DFT results

At the DFT (PBEsol) level, calcite CaCO₃ shows a lowest optical phonon frequency at Γ (imaginary shown as negative) of 96.24 cm-1.

At the PET-OMAD-S (machine-learned potential) level, TaWMo2 (Fm-3m) shows a lowest optical phonon frequency at Γ (imaginary shown as negative) of 161.0 cm-1.

Experiment gives AlN (P63mc) a thermal conductivity of 2.5 W/(cm K), or 250 W/(m K) (single crystal, 300 K, grown by sublimation). Experiment gives unstrained AlN (P63mc) a thermal conductivity of 285 W/(m K) (295 K) and a thermal conductivity of 260 W/(m K) (substrate ceramic). According to DFT (PBEsol), AlN (under uniaxial strain of +3% in the [1-100] direction) has a lowest optical phonon frequency at Γ (imaginary shown as negative) of 235.1 cm-1, a lattice thermal conductivity (κxx + κyy + κzz)/3 at 300 K of 271.8 W/mK, a κ_lat ⊥ c at 300 K of 280.9 W/mK, a phonon thermal conductivity along the c-axis at 300 K of 253.4 W/mK and an average lattice thermal conductivity of the isotopically pure crystal at 300 K of 272.0 W/mK.

At the DFT (PBEsol) level, 2H-LiNbS₂ (P6₃/mmc, no. 194) shows a lowest optical phonon frequency at Γ (imaginary shown as negative) of 61.69 cm-1, a lattice thermal conductivity (κxx + κyy + κzz)/3 at 300 K of 15.80 W/mK, a κ_lat ⊥ c at 300 K of 21.79 W/mK and an average lattice thermal conductivity of the isotopically pure crystal at 300 K of 16.05 W/mK.

At the r2SCAN meta-GGA level, NiCuSn (P3m1, no. 156) shows a lowest optical phonon frequency at Γ (imaginary shown as negative) of 104.3 cm-1.

At the PET-OMat-S (machine-learned potential) level, InGaO₃ II (under uniaxial strain of -1.6% in the [0001] direction) shows a lowest optical phonon frequency at Γ (imaginary shown as negative) of 82.69 cm-1, a lattice thermal conductivity (κxx + κyy + κzz)/3 at 300 K of 16.81 W/mK, a κ_lat ⊥ c at 300 K of 17.27 W/mK, a phonon thermal conductivity along the c-axis at 300 K of 15.91 W/mK and an average lattice thermal conductivity of the isotopically pure crystal at 300 K of 16.88 W/mK.

According to r2SCAN meta-GGA, HfZrO4 (I-4m2) has a lowest optical phonon frequency at Γ (imaginary shown as negative) of 131.1 cm-1, a one-third of the trace of the high-frequency dielectric tensor of 3.997 and an orientationally averaged refractive index in the long-wavelength limit of 1.999.

According to PET-OMat-S (machine-learned potential), ordered TlCuCl₁.₅Br₁.₅ (Cm, no. 8) has a lowest optical phonon frequency at Γ (imaginary shown as negative) of -64.09 cm-1.

At the MEAM (force field) level, hcp Mg (at 1 GPa) shows a lowest optical phonon frequency at Γ (imaginary shown as negative) of 142.3 cm-1.

At the PET-OMat-S (machine-learned potential) level, BeZnS2 (P-4m2) shows a lowest optical phonon frequency at Γ (imaginary shown as negative) of 144.7 cm-1.

At the DFT (PBEsol) level, YGa2 (P6/mmm) (-1.5% biaxial strain in the (11-20) plane) shows a lowest optical phonon frequency at Γ (imaginary shown as negative) of 39.69 cm-1.

At the DFT (PBEsol) level, ordered Hf₀.₅Zr₀.₅N (P-6m2, no. 187) shows a lowest optical phonon frequency at Γ (imaginary shown as negative) of 155.5 cm-1, a phonon-limited basal-plane resistivity at 300 K of 27.64 μΩ·cm, a phonon-limited resistivity along the c axis at 300 K of 7.692 μΩ·cm, a dimensionless electron–phonon coupling λel-ph of 0.346 and a 300 K electron mean free path of 9.745 nm.

At the MACE-MPA-0 (machine-learned potential) level, Ti₂Nb₅ (C2/m, no. 12) shows a lowest optical phonon frequency at Γ (imaginary shown as negative) of 62.80 cm-1.

At the DFT (PBEsol) level, ordered Hf₀.₅Zr₀.₅C (P4/mmm, no. 123) shows a lowest optical phonon frequency at Γ (imaginary shown as negative) of 185.7 cm-1, a phonon-limited basal-plane resistivity at 300 K of 15.79 μΩ·cm, a phonon-limited resistivity along the c axis at 300 K of 15.63 μΩ·cm, a dimensionless electron–phonon coupling λel-ph of 0.175 and a 300 K electron mean free path of 22.45 nm.

According to PET-OMAD-S (machine-learned potential), AlGa₂P₂As (I-4m2, no. 119) has a lowest optical phonon frequency at Γ (imaginary shown as negative) of 79.72 cm-1, a lattice thermal conductivity (κxx + κyy + κzz)/3 at 300 K of 24.88 W/mK, a κ_lat ⊥ c at 300 K of 27.89 W/mK and an average lattice thermal conductivity of the isotopically pure crystal at 300 K of 25.23 W/mK.

At the DFT (PBEsol) level, ScIn₂GaO₆ (R3, no. 146) shows a lowest optical phonon frequency at Γ (imaginary shown as negative) of 141.1 cm-1.

At the DFT (PBEsol) level, TiWAs₂ (Imm2, no. 44) (under biaxial strain of +1% in the (010) plane, other dimensions fixed) shows a lowest optical phonon frequency at Γ (imaginary shown as negative) of 136.4 cm-1.

According to DFT (PBE), c-BN (-4.5% (001) biaxial strain) has a lowest optical phonon frequency at Γ (imaginary shown as negative) of 1128 cm-1.

At the DFT (PBEsol) level, ordered Sc₀.₅Al₀.₅N (P3m1, no. 156) shows a lowest optical phonon frequency at Γ (imaginary shown as negative) of 209.4 cm-1.

According to PET-OMat-S (machine-learned potential), RhPtAgAl₃ (P4mm, no. 99) has a lowest optical phonon frequency at Γ (imaginary shown as negative) of 57.87 cm-1.

At the r2SCAN meta-GGA level, rock-salt TaC (Fm-3m) (+0.8% biaxial strain in the (001) plane) shows a lowest optical phonon frequency at Γ (imaginary shown as negative) of 512.9 cm-1.

According to DFT (PBEsol), NaBi (P4/mmm) has a lowest optical phonon frequency at Γ (imaginary shown as negative) of 101.8 cm-1.

According to PET-MAD-S 1.6 (machine-learned potential), ordered AlP₀.₇₅As₀.₂₅ (R3m, no. 160) has a lowest optical phonon frequency at Γ (imaginary shown as negative) of 71.10 cm-1, a lattice thermal conductivity (κxx + κyy + κzz)/3 at 300 K of 59.78 W/mK, a κ_lat ⊥ c at 300 K of 72.18 W/mK and an average lattice thermal conductivity of the isotopically pure crystal at 300 K of 59.78 W/mK.

At the DFT (PBE) level, FeSi-type RuSi (P213) shows a lowest optical phonon frequency at Γ (imaginary shown as negative) of 158.9 cm-1.

At the DFT (PBEsol) level, BGa₂AlN₄ (P-42m, no. 111) shows a lowest optical phonon frequency at Γ (imaginary shown as negative) of 199.7 cm-1, a one-third of the trace of the high-frequency dielectric tensor of 5.501, a lattice thermal conductivity (κxx + κyy + κzz)/3 at 300 K of 83.09 W/mK, a κ_lat ⊥ c at 300 K of 88.72 W/mK, a phonon thermal conductivity along the c-axis at 300 K of 71.84 W/mK and an average lattice thermal conductivity of the isotopically pure crystal at 300 K of 90.31 W/mK.

At the DFT (PBEsol) level, HfZr3N4 (P-6m2) shows a lowest optical phonon frequency at Γ (imaginary shown as negative) of 107.7 cm-1, a phonon-limited basal-plane resistivity at 300 K of 27.52 μΩ·cm, a phonon-limited resistivity along the c axis at 300 K of 7.379 μΩ·cm, a dimensionless electron–phonon coupling λel-ph of 0.354 and a 300 K electron mean free path of 9.400 nm.

In experiments on VFeSb (F-43m), the thermal conductivity is 13 W/(m K) (300 K). According to DFT (PBEsol), half-Heusler VFeSb has a lowest optical phonon frequency at Γ (imaginary shown as negative) of 223.1 cm-1, a lattice thermal conductivity (κxx + κyy + κzz)/3 at 300 K of 23.92 W/mK and an average lattice thermal conductivity of the isotopically pure crystal at 300 K of 24.15 W/mK.

At the PET-OMat-S (machine-learned potential) level, HfRuPdSi₂ (I-4m2, no. 119) shows a lowest optical phonon frequency at Γ (imaginary shown as negative) of 78.62 cm-1.

At the DFT (PBEsol) level, LiBGeO₄ (I-4, no. 82) (at 6 GPa) shows a lowest optical phonon frequency at Γ (imaginary shown as negative) of 237.7 cm-1, a lattice thermal conductivity (κxx + κyy + κzz)/3 at 300 K of 24.25 W/mK, a κ_lat ⊥ c at 300 K of 24.05 W/mK, a phonon thermal conductivity along the c-axis at 300 K of 24.63 W/mK and an average lattice thermal conductivity of the isotopically pure crystal at 300 K of 25.22 W/mK.

According to PET-OMAD-S (machine-learned potential), NbCu₂Al (Fm-3m, no. 225) has a lowest optical phonon frequency at Γ (imaginary shown as negative) of 140.8 cm-1.

At the DFT (PBEsol) level, Cu₂InScO₄ (R-3m, no. 166) shows a lowest optical phonon frequency at Γ (imaginary shown as negative) of 44.45 cm-1.

According to DFT (PBEsol), KSnSb (P6₃mc, no. 186) (remark: doubtful) has a lowest optical phonon frequency at Γ (imaginary shown as negative) of 29.63 cm-1.